DFT results

monoclinic Ge₂SeTe (Cm), +3% biaxial strain in the (001) plane by HSE06 => longest center-to-vertex distance in the Se coordination polyhedron 3.312 angstrom, out-of-plane strain normal to (001) -2.308 %
Co3AgCu3 (I4mm) by EAM (force field) => minimum optical phonon frequency ω_min at the Γ point (imaginary modes negative) 61.07 cm⁻¹
orthorhombic KCu₂VS₄ (Ama2) by r2SCAN shifted to the HSE06 gap => computed energy difference ΔE (absorption onset minus band gap) 0.11 eV, direct absorption onset at α = 10 μm⁻¹ 2.56 eV, direct absorption coefficient at 589 nm 0.00 per μm, limiting efficiency of a 0.5-micrometre-thick solar cell based on the direct absorption spectrum 17.1 %
orthorhombic CH₃Cl (Cmc2₁) by rVV10 => minimum optical phonon frequency ω_min at the Γ point (imaginary modes negative) 75.83 cm⁻¹
orthorhombic HgP₂ (Pna2₁), positive charge carriers (holes) by r2SCAN + SOC => maximum S²σ/τ at room temperature 17 ×10¹⁰ W/(m K² s), maximum S²σ/τ at 600 K 50 ×10¹⁰ W/(m K² s), maximum S²σ/τ at 900 K 76 ×10¹⁰ W/(m K² s)
yttrium gallium garnet (YGG) by GGA-PBE => G_iso 79.9 GPa, orientation-averaged Young's modulus 204 GPa, isotropic Poisson's ratio 0.278, c11 251 GPa, c12 105 GPa, c13 105 GPa [observed: shear modulus = 92 GPa (garnet, single crystal, average from measured elastic constants, Brillouin scattering), Young's modulus = 235 GPa (garnet, single crystal, average from measured elastic constants, Brillouin scattering), Poisson's ratio = 0.28 (garnet, single crystal, average from measured elastic constants, Brillouin scattering), C11 = 290.3 GPa (ultrasonic velocities), C12 = 116 GPa (single crystal)]
hexagonal TiGaB (P6̄m2) by r2SCAN+D3(BJ) => electronic DOS in a window of about ±0.4 eV centered on the Fermi energy 0.207 states/eV per atom
monoclinic SrAu₂Sn₂ (P2₁/m) by r²SCAN => real part of the relative permittivity at 633 nm -6.6, imaginary part of the dielectric function at 633 nm 12
trigonal Ba₃MnHf₂O₉ (P3̄m1), at 600 K by r2SCAN+U => lattice thermal conductivity κL of an individual 100 nm crystallite along the a axis 3.1 W m-1 K-1, intragrain lattice thermal conductivity along b for a grain size of 100 nm 3.1 W m-1 K-1, c-axis κph within one 100 nm crystallite 3.0 W m-1 K-1
trigonal Cs₃KZn₂Cl₈ (P3̄m1) by r2SCAN+rVV10 => CBM effective mass 0.43 m0
hexagonal Y₂LuScO₆ (P6̄m2), neutral V_Y, 30-atom cell, from the pure elements by r²SCAN => E_f 13.8 eV
Sc5Si3 on Si(111), with segregated O by r²SCAN => interfacial energy γ -1.31 J m-2